Computed values

At the MACE-MPA-0 (machine-learned potential) level, PtAuAg2 [R3m] shows a lowest zone-center optical phonon frequency (negative if imaginary) of 43.01 cm^-1.

At the r2SCAN+rVV10 level, CN5S5O3F [P-1] shows an average C Bader charge of 1.92 e, an average N Bader charge of -1.51 e, an average S Bader charge of 2.06 e, an average O Bader charge of -1.33 e and an average F Bader charge of -0.73 e.

At the r²SCAN level, HoCrB4 [Pbam] shows a PDOS(E_F) of holmium 5d orbitals per eV per atom of Ho of 0.075, a PDOS(E_F) of chromium 3d orbitals per eV per atom of Cr of 0.098 and a PDOS(E_F) of boron 2p orbitals per eV per atom of B of 0.011.

Experiment gives Sb2Te3 (R-3m) a volume of 31.24 Å³/atom (diffraction). According to r2SCAN+rVV10, Sb2Te3 [P63mc] has a volume of 33.0 A^3/atom.

At the r²SCAN level, AgCrGeSe3 [Cmcm] shows a stiffness matrix element C44 of 16.7 GPa, a stiffness matrix element C55 of 27.2 GPa and a stiffness matrix element C66 of 24.8 GPa.

According to r²SCAN, MgZnSeS [P3m1] has an ω_max of 389 cm^-1, a highest zone-centre LO frequency of 389 cm^-1, a phonon band centre of 200 cm^-1, a first-moment Debye temperature of 384 K, a largest gap in the phonon spectrum of 19 cm^-1 and a zero-point vibrational energy (ZPVE) of 37.2 meV atom⁻¹.

At the an optimally tuned hybrid (PBE-based) level, CdS [P63mc] shows a tuned fraction of short-range exact exchange of 31.3 % and a ⟨r²⟩ − ⟨r⟩² of the Wannier function used for tuning of 2.74 Å².

At the r²SCAN level, Ta6Nb5Pt [Immm] shows a volume of 17.6 A^3/atom.

At the HSE06 + spin-orbit coupling level, Sr3Ge2N2 [P21/m] shows an intrinsic electrical conductivity divided by the relaxation time at room temperature of 130 ×10¹⁸ per Ω m s, an intrinsic electrical conductivity divided by the relaxation time at 600 K of 130 ×10¹⁸ per Ω m s and an intrinsic electrical conductivity divided by the relaxation time at 900 K of 120 ×10¹⁸ per Ω m s.

According to r²SCAN, TiTa14W [Cmmm] has a shortest Ta–W bond length of 2.78 Å, a shortest Ti–Ta bond length of 2.83 Å and a d_NN(Ta–Ta) of 2.84 Å.

According to r2SCAN+rVV10, amorphous Si88Ti7Al5 oxide (remark: a learned potential made the glass) has a volumetric mass density of 2.320 g cm⁻³, an E-modulus of 67.219 GPa, a mean cationic coordination number ⟨CN⟩ of 4.034, a bond length (mean) of 1.640 Å and a formation energy E_f of -2.986 eV/atom.

According to r2SCAN+U+rVV10, TlCdCo2Cl8 [P-1] has a calculated bandgap energy of 0.07 eV.

According to PBE0, NaV2O4 [C2/c] has a magnetic moment per atom of 0.43 Bohr magnetons per atom.

According to HSEsol, TiCu2Si [P4/mmm] has a lowest zone-center optical phonon frequency (negative if imaginary) of 122.0 cm^-1.

According to r²SCAN, TiNb2Pt [P42/mmc] has an absolute value of eQV_zz/h at the niobium nucleus of 77.9 MHz and a position of the highest-frequency peak in the niobium NQR spectrum of 13.0 MHz.

According to r²SCAN, Ba2La2ZnW2O12 [R-3] has a band-gap shift per unit pressure of -1.6 meV/GPa, a calculated band gap volume deformation potential of 0.18 eV, a calculated volume deformation potential of the minimum direct band gap of 0.21 eV and a bulk modulus B of 112 GPa.